[PBEsol+DMFT] Zn₄Pd₃Co (space group P4/mmm): electronic specific-heat coefficient γ = 7.560 mJ/(mol K²)
[r²SCAN] Pd₄Y₃Ge₆ (space group P2₁/m): energy above the hull (EAH) = 33 meV atom⁻¹, cohesive energy per atom = 4.79 eV per atom, density of states at the Fermi level = 0.34 per eV per atom, unrenormalized Sommerfeld coefficient γ_0 = 10.5 mJ/(mol K²), density ρ = 7.60 g/cc
[r²SCAN] AlV₂ (space group I4/mmm): cohesive energy per atom = 4.54 eV per atom, density of states at the Fermi level = 0.84 per eV per atom, unrenormalized Sommerfeld coefficient γ_0 = 5.97 mJ/(mol K²), density ρ = 5.05 g/cc
[PBEsol+DMFT] V₃HfS₃Se₅ (space group Pm), in the HfPt₃S₃Se₅ lattice: electronic specific-heat coefficient γ = 108.19 mJ/(mol K²)
[PET-OMAD-S (machine-learned potential)] MgSeO (space group P213): average linear thermal expansion coefficient at 300 K = 12.05 10⁻⁶/K, thermodynamic Grüneisen parameter γ_th at 300 K = 1.196, heat capacity at constant pressure (300 K) = 66.18 J/(mol K), S_298.15 = 78.69 J/(mol K)
[r²SCAN] GaIn₅Sr₆ (space group Cmmm): energy above the hull (EAH) = 43 meV atom⁻¹, cohesive energy per atom = 2.64 eV per atom, density of states at the Fermi level = 0.51 per eV per atom, unrenormalized Sommerfeld coefficient γ_0 = 14.5 mJ/(mol K²), density ρ = 4.95 g/cc
[PBEsol+DMFT] Ti₂CSn (space group Ama2): electronic specific-heat coefficient γ = 9.432 mJ/(mol K²)
[PBEsol+DMFT] C49 TiSi₂ (space group Cmcm): electronic specific-heat coefficient γ = 1.809 mJ/(mol K²) [experiment: TiSi2 (Fddd): Sommerfeld coefficient 3.36 mJ/(mol K²) (from 1.6 to 22 K, from the heat capacity, on a single crystal)]
[r²SCAN] InZnF₃ (space group Pm-3m): C_V at 50 K = 43.0 J/(mol K), C_V at 100 K = 78.5 J/(mol K), C_V at 200 K = 107.0 J/(mol K), C_V at 298 K = 115.5 J/(mol K), C_V at 600 K = 122.5 J/(mol K), C_V at 1000 K = 124.0 J/(mol K)
[r²SCAN] Al₂InP₂Sb (space group Cm): lowest optical phonon frequency at Γ (imaginary shown as negative) = 71.99 cm^-1, average linear thermal expansion coefficient at 300 K = 3.970 10⁻⁶/K, thermodynamic Grüneisen parameter γ_th at 300 K = 0.571, heat capacity at constant pressure (300 K) = 131.94 J/(mol K), S_298.15 = 169.74 J/(mol K)
[r²SCAN] Ag3Sn with Bi on 3 of 6 Sn sites: volume change relative to the constituent elements = -6.31 %, ΔH_f = 0.0336 eV/atom, energy with respect to the most stable combination of other phases = 0.040 eV/atom
[r²SCAN] Rh₆RuCr₃ (space group P2₁/m): energy above the hull (EAH) = 27 meV atom⁻¹, cohesive energy per atom = 5.05 eV per atom, density of states at the Fermi level = 0.93 per eV per atom, unrenormalized Sommerfeld coefficient γ_0 = 21.9 mJ/(mol K²), density ρ = 10.73 g/cc
[r²SCAN] ordered Ta₀.₃₇₅Nb₀.₆₂₅ (space group P4/mmm): energy above the hull (EAH) = 7 meV atom⁻¹, cohesive energy per atom = 7.00 eV per atom, density of states at the Fermi level = 1.40 per eV per atom, unrenormalized Sommerfeld coefficient γ_0 = 3.29 mJ/(mol K²), density ρ = 11.59 g/cc, heat of formation with spin-orbit effects included = 0.000 eV per atom
[r²SCAN+rVV10] BiSn₂La (space group P4/mmm): energy above the hull (EAH) = 58 meV atom⁻¹, cohesive energy per atom = 4.02 eV per atom, density of states at the Fermi level = 0.58 per eV per atom, unrenormalized Sommerfeld coefficient γ_0 = 5.52 mJ/(mol K²), density ρ = 8.51 g/cc, heat of formation with spin-orbit effects included = -0.595 eV per atom
[r²SCAN] cubic ZrOS: phonon entropy S_ph(50 K) = 3.0 J/(mol K), phonon entropy S_ph(100 K) = 13.8 J/(mol K), phonon entropy S_ph(200 K) = 40.8 J/(mol K), phonon entropy S_ph(298 K) = 63.3 J/(mol K), phonon entropy S_ph(600 K) = 110.4 J/(mol K), phonon entropy S_ph(1000 K) = 147.3 J/(mol K)
[r²SCAN] Pd₃CoLa₂As₄ (space group P-4m2): energy above the hull (EAH) = 48 meV atom⁻¹, cohesive energy per atom = 4.56 eV per atom, density of states at the Fermi level = 0.26 per eV per atom, unrenormalized Sommerfeld coefficient γ_0 = 6.1 mJ/(mol K²), density ρ = 8.23 g/cc
[r²SCAN] shandite-type Pb₂Pd₃Se₂: energy above the hull (EAH) = 6 meV atom⁻¹, cohesive energy per atom = 3.74 eV per atom, density of states at the Fermi level = 0.38 per eV per atom, unrenormalized Sommerfeld coefficient γ_0 = 6.23 mJ/(mol K²), density ρ = 9.73 g/cc, heat of formation with spin-orbit effects included = -0.415 eV per atom [experiment: Pb2Pd3Se2 (phase not stated): density 9.89 g/cm³ (directly measured, not X-ray)]
[r²SCAN] Ta2RhPt (space group P4/mmm): energy above the hull (EAH) = 0.0 meV atom⁻¹, cohesive energy per atom = 7.39 eV per atom, density of states at the Fermi level = 0.62 per eV per atom, unrenormalized Sommerfeld coefficient γ_0 = 5.80 mJ/(mol K²), density ρ = 17.29 g/cc, heat of formation with spin-orbit effects included = -0.630 eV per atom
[r²SCAN+rVV10] RuCu₂Cl₆ (space group R-3): energy above the hull (EAH) = 16 meV atom⁻¹, cohesive energy per atom = 3.30 eV per atom, density of states at the Fermi level = 0.52 per eV per atom, unrenormalized Sommerfeld coefficient γ_0 = 11.16 mJ/(mol K²), density ρ = 3.95 g/cc
[PBEsol+DMFT] Cu₄Ni₅ (space group I4/mmm), (001) slab, 5.2 Å slab: electronic specific-heat coefficient γ = 159.66 mJ/(mol K²)
[r²SCAN, harmonic] Zr2MnFe3 (space group R-3m): upper-to-lower edge frequency ratio of the lowest phonon band gap (r2SCAN, 1 if no gap) = 1, zero-point vibrational energy (ZPVE) from the r2SCAN meta-GGA = 36.4 meV atom⁻¹, r2SCAN vibrational entropy at 298 K = 170.4 J/(mol K)
[r²SCAN] AgPt₂Sr₆ (space group P-31m): energy above the hull (EAH) = 38 meV atom⁻¹, cohesive energy per atom = 3.30 eV per atom, density of states at the Fermi level = 0.54 per eV per atom, unrenormalized Sommerfeld coefficient γ_0 = 11.52 mJ/(mol K²), density ρ = 4.74 g/cc, heat of formation with spin-orbit effects included = -0.489 eV per atom
[r²SCAN+U] V₄Ti₂O₉ (space group P-3c1): phonon entropy S_ph(50 K) = 4 J/(mol K), phonon entropy S_ph(100 K) = 34 J/(mol K), phonon entropy S_ph(200 K) = 135 J/(mol K), phonon entropy S_ph(298 K) = 234 J/(mol K), phonon entropy S_ph(600 K) = 456 J/(mol K), phonon entropy S_ph(1000 K) = 639 J/(mol K)
[r²SCAN+rVV10] a-C₀.₅₅Si₀.₄₅ (ρ = 2.660 g/cm³) (remark: a learned potential made the glass; the glass is under strong stress): S_vib(300 K) = 1.25 k_B per atom, zero-point energy per atom = 101 meV atom⁻¹
[r²SCAN] K3MgNp2O9 (space group P-3m1): energy above the hull (EAH) = 58 meV atom⁻¹, cohesive energy per atom = 5.24 eV per atom, density of states at the Fermi level = 0.74 per eV per atom, unrenormalized Sommerfeld coefficient γ_0 = 26.4 mJ/(mol K²), density ρ = 5.90 g/cc
[r²SCAN] PdRh₃Zr₄ (space group Pm): energy above the hull (EAH) = 1 meV atom⁻¹, cohesive energy per atom = 6.22 eV per atom, density of states at the Fermi level = 0.81 per eV per atom, unrenormalized Sommerfeld coefficient γ_0 = 15.36 mJ/(mol K²), density ρ = 8.84 g/cc
[PBEsol+DMFT] Hf2VS2Se4 (space group Cm), +2% biaxial strain in the (001) plane, other dimensions held: electronic specific-heat coefficient γ = 67.239 mJ/(mol K²)
[r²SCAN] Ta₂MgO₆ (space group Pmn2₁): phonon entropy S_ph(50 K) = 9.9 J/(mol K), phonon entropy S_ph(100 K) = 38.7 J/(mol K), phonon entropy S_ph(200 K) = 106.2 J/(mol K), phonon entropy S_ph(298 K) = 166.5 J/(mol K), phonon entropy S_ph(600 K) = 299.7 J/(mol K), phonon entropy S_ph(1000 K) = 408.6 J/(mol K)
[r²SCAN] Zr₄C₂ON (space group P2/m): energy above the hull (EAH) = 15 meV atom⁻¹, cohesive energy per atom = 7.46 eV per atom, density of states at the Fermi level = 0.27 per eV per atom, unrenormalized Sommerfeld coefficient γ_0 = 5.12 mJ/(mol K²), density ρ = 6.90 g/cc
[r²SCAN] IrRhY₄ (space group C2/c): energy above the hull (EAH) = 45 meV atom⁻¹, cohesive energy per atom = 5.52 eV per atom, density of states at the Fermi level = 0.89 per eV per atom, unrenormalized Sommerfeld coefficient γ_0 = 12.60 mJ/(mol K²), density ρ = 7.14 g/cc, heat of formation with spin-orbit effects included = -0.673 eV per atom
[r²SCAN] VLa₂LiO₆ (space group P-1): phonon entropy S_ph(50 K) = 14 J/(mol K), phonon entropy S_ph(100 K) = 53 J/(mol K), phonon entropy S_ph(200 K) = 136 J/(mol K), phonon entropy S_ph(298 K) = 206 J/(mol K), phonon entropy S_ph(600 K) = 356 J/(mol K), phonon entropy S_ph(1000 K) = 477 J/(mol K)
[PBEsol+DMFT] Ni₃MgLi₂H₉ (space group P-3m1), +3% (0001) biaxial strain: electronic specific-heat coefficient γ = 5.58 mJ/(mol K²)